DFT results

Within HSE06, BaEr₂NiO₅ (Immm) (remark: 4f moments left out) is found to have a largest magnitude of the magnetisation integrated over one Ni-centred atomic sphere of 1.62 μB. When BaEr2NiO5 (Immm) is measured, the ordered moment is 1.54 μB (for Ni, 4 K, neutron powder diffraction).

Within HSE06, Ba₂InF₈ (P1̄) is found to have a largest magnitude of the magnetisation integrated over one F-centred atomic sphere of 0.48 μB.

Within HSE06, RuO₂ (ruthenium(IV) oxide) (P2₁/c) is found to have a largest magnitude of the magnetisation integrated over one Ru-centred atomic sphere of 0.81 μB.

Within HSE06, AgZn₂WO₆ (C2/m) is found to have a largest magnitude of the magnetisation integrated over one Ag-centred atomic sphere of 0.49 μB and a largest magnitude of the magnetisation integrated over one O-centred atomic sphere of 0.10 μB.

Within HSE06, Ba₃Ni₆V₂O₈(AsO₄)₄ (P1) is found to have a largest magnitude of the magnetisation integrated over one Ni-centred atomic sphere of 1.72 μB.

Cu2Sc2Ge4O13 (P21/m) was studied in HSE06, where its largest magnitude of the magnetisation integrated over one Cu-centred atomic sphere equals 0.76 μB.

Within HSE06, TlReOBr₄ (C2/m) is found to have a largest magnitude of the magnetisation integrated over one Re-centred atomic sphere of 0.81 μB.

PdInF₆ (P1̄) was studied in HSE06, where its largest magnitude of the magnetisation integrated over one Pd-centred atomic sphere equals 0.64 μB.

Within HSE06, CeBiOS₂ (P4/nmm) is found to have a largest magnitude of the magnetisation integrated over one Ce-centred atomic sphere of 0.88 μB.

Within HSE06, Cr₂VO₅ (I4₁/amd) is found to have a largest magnitude of the magnetisation integrated over one Cr-centred atomic sphere of 2.51 μB and a largest magnitude of the magnetisation integrated over one V-centred atomic sphere of 0.77 μB.

KMn₄(PO₄)₃ (Pnma) was studied in HSE06, where its largest magnitude of the magnetisation integrated over one Mn-centred atomic sphere equals 4.19 μB.

Mn₄CrF₁₀ (R3̄m) was studied in HSE06, where its largest magnitude of the magnetisation integrated over one Mn-centred atomic sphere equals 4.36 μB and its largest magnitude of the magnetisation integrated over one Cr-centred atomic sphere equals 3.25 μB.